formula; symmetry; system; theory; remark; result; experiment
Tl2Mn2O7; Fd-3m; -; r2SCAN+U; -; magnetization M 0.55 μB per atom; saturation moment per atom = 0.498 μB (pyrochlore)
K6OBr4; R-3c; -; r2SCAN+rVV10; -; "n-type DOS effective mass 0.41 m_0; electron effective density of states (Nc) at room temperature 6.5e+18 cm⁻³; splitting between the lowest and second-lowest conduction bands 1.49 eV; effective hole mass 18 m_0; effective hole mass for density of states calculations 15 m_0; hole effective density of states (Nv) at room temperature 1.5e+21 cm⁻³"; -
Ta(110) deposited on MoN(10−10); -; -; r2SCAN+rVV10; -; separation between the metal and substrate slabs 1.54 angstrom; -
SrPaCl6; R-3; -; r2SCAN+rVV10; -; "shear modulus G 8.3 GPa; elastic modulus (E) 21.5 GPa; lateral contraction ratio ν 0.30; mass per unit volume 3.60 g/cc; inverse volume compressibility 18.2 GPa; universal anisotropy 2.0"; -
AgCuIn; I4mm; -; r2SCAN; "doubtful: it relaxed to a cell whose proportions differ from the given one's by over 8%; without LO-TO splitting"; highest-frequency Γ mode without LO–TO splitting 146 1/cm; -
In1 Ni6 Sc12; Im-3; -; r2SCAN; -; "shear modulus G 37.0 GPa; elastic modulus (E) 96.2 GPa; lateral contraction ratio ν 0.30; mass per unit volume 4.56 g/cc; inverse volume compressibility 80.9 GPa; universal anisotropy 0.01"; -
Mg4 Ni3 Pd3 Ta2; P4/mmm; -; PET-OMat-S (machine-learned potential); -; lowest zone-center optical phonon frequency (negative if imaginary) 80.36 1/cm; -
CaF2-type NiSi2; -; -2.25% (110) biaxial strain, out-of-plane dimension fixed; PBEsol; -; "electronic DOS in a window of about ±0.2 eV centered on the Fermi energy 0.293 states/eV per atom; average band velocity magnitude at EF 6.185 10⁵ m/s; Drude ħω_p (rms average over x, y and z) 5.390 eV; ρ0λ averaged over transport directions 13.12 10⁻¹⁶ Ω m²; total energy per atom referenced to zero strain 15.96 meV atom⁻¹; average in-plane stress (tensile positive) -9.317 GPa"; unstrained NiSi2 (Fm-3m): plasma energy = 4.6 eV (Drude fit to optical constants)
Te; R-3; Li_{i}, in the growth regime where the defect forms most readily; r2SCAN+rVV10 with HSE06 band edges; -; defect formation energy E^f for a mid-gap Fermi level 0.04 eV; -
In1 Ni1 Rh1 Zr1; F-43m; -; MACE-MPA-0 (machine-learned potential); -; lowest zone-center optical phonon frequency (negative if imaginary) 98.64 1/cm; -
RePd5Ge; P4/mmm; -; PET-OMat-S (machine-learned potential); -; lowest zone-center optical phonon frequency (negative if imaginary) 98.03 1/cm; -
Br6 Si1 Tb4; Pbam; -; r2SCAN+rVV10; -; "optical reflectivity R at 450 nm 25 %; optical reflectivity R at 550 nm 32 %; optical reflectivity R at 633 nm 25 %; optical reflectivity R at 650 nm 24 %"; -
MoNi2Si2; P4/mbm; -; r2SCAN; -; "unscreened Drude plasma energy 2.83 eV; minimum unscreened plasma energy over polarizations 2.18 eV; lowest plasmon energy ħω_pl 21.78 eV; total solar absorptance of an opaque surface 50 %; luminous transmittance T_lum for a 10 nm thin film 22 %; hyperbolic bandwidth 0.00 eV"; -
Co3 Ti4 Zn1; Pmmm; -; r2SCAN; -; "L* value 75; CIELAB a* (+ red, − green) 0.00; CIELAB b* -4; C* value in CIELAB color space 4"; -
Ba3SrN2F2; Cm; -; r2SCAN; -; "elastic constant C11 74.1 GPa; elastic constant C12 34.3 GPa; elastic constant C13 34.5 GPa; elastic constant C22 97.8 GPa; elastic constant C23 36.3 GPa; elastic constant C33 92.5 GPa"; -
Ga1 Hf1 Mg1 Zn1; Pmmm; -; r2SCAN; -; average interband contribution to Im(ε) in the 800–2500 nm range 22; -
Ni2SiO4; Fd-3m; -; r2SCAN; -; "maximum atomic magnetic moment μ_max 1.65 μB; μ0M 0.00 T; ferromagnetic stabilization energy relative to the lowest competing magnetic order -4 meV per magnetic atom"; Ni2SiO4 (Pnma): ordered moment = 2.08 μB (for Ni, 2 K, neutron powder diffraction)
Al1 Cu2 Sc1; Fm-3m; (110) surface plane, top layer Al1 Cu2 Sc1, then Al1 Cu2 Sc1; r2SCAN; -; surface energy 1.60 J/m2; -
Hf2V2C3N; Pmmm; -; r2SCAN; -; ΔEf -0.93 eV/atom; -
Al; -; vacancy-mediated Cu diffusion on the Al sublattice; r2SCAN; -; "ΔEm for 3D migration 0.66 eV; highest transition state energy for dopant hopping 0.66 eV; diffusional activation energy 1.42 eV; vacancy formation energy (VFE) 0.79 eV; binding energy of the solute-vacancy pair (positive when bound) 0.04 eV"; Al (Fm-3m): activation energy of diffusion = 1.4147 eV (for Cu)
K3BS3; P21/c; -; r2SCAN+rVV10; -; B0 21 GPa; -
alpha-Mg2C3; -; biaxially strained by -2.4% in the (001) plane; vdW-DF; -; "total energy per atom referenced to zero strain 9.482 meV atom⁻¹; average in-plane stress (tensile positive) -4.759 GPa"; -
As2 Ba3 Ca2 Te2; R-3m; -; r2SCAN+rVV10; -; theoretical energy band gap 1.77 eV; -
In6 Sr1 Y1; P4/mmm; -; r2SCAN; -; "unscreened Drude plasma energy 5.91 eV; minimum unscreened plasma energy over polarizations 5.82 eV; lowest plasmon energy ħω_pl 11.73 eV; plasmonic figure of merit −ε′/ε″ at 633 nm 1.1; total solar absorptance of an opaque surface 24 %; luminous transmittance T_lum for a 10 nm thin film 21 %"; -
Co3 Ni4 Pt1; P4/mmm; double counting: fixed, bands: r2scan, kelvin: 600; r2SCAN+DMFT at 600 K with a fixed double counting; -; spectral weight on magnetic ions normalised to the total at the poorer edge of the DMFT energy gap, assigned 0 if there is no gap or a broad band sets it 0.00 %; -
Dy3Si2O6Cl5; C2/m; -; r2SCAN; "has imaginary modes; without LO-TO splitting"; highest-frequency Γ mode without LO–TO splitting 1140 1/cm; -
B4 C3 Fe4 Y3; I4/mmm; -; r2SCAN; metallic, and in good metals electrons carry most of the heat; "B/G ratio 1.39; longitudinal acoustic velocity 6.55 km s⁻¹; transverse sound velocity 3.97 km s⁻¹; average sound velocity 4.39 km s⁻¹; Debye temperature (ΘD) 570 K; theoretical minimum κL 1.5 W m-1 K-1"; -
Fe1 Hf2 Pt1 Sb2; I-42d; biaxially strained by +2.4% in the (001) plane; HSE06; -; volume 20.3 Å³ per atom; -
Ba4 Cr1 La1 O15 Ti4; Cmmm; -; r2SCAN+U; -; "n-type DOS effective mass 3.7 m_0; electron effective density of states (Nc) at room temperature 1.8e+20 cm⁻³; energy distance to the next-lowest conduction band with the same spin orientation 0.00 eV; effective hole mass 10 m_0; effective hole mass for density of states calculations 16 m_0; hole effective density of states (Nv) at room temperature 1.6e+21 cm⁻³"; -
Au1 Nb2 Pd1; P4/mmm; -; r2SCAN; -; "L* value 81; CIELAB a* (+ red, − green) 4; CIELAB b* 10; C* value in CIELAB color space 11"; -
Bi2 Ca7 Sn2; R-3m; -; HSE06; -; theoretical lowest direct bandgap 1.35 eV; -
F3 Li1 Pd1; Immm; -; r2SCAN; -; magnetization M 0.00 μB per atom; -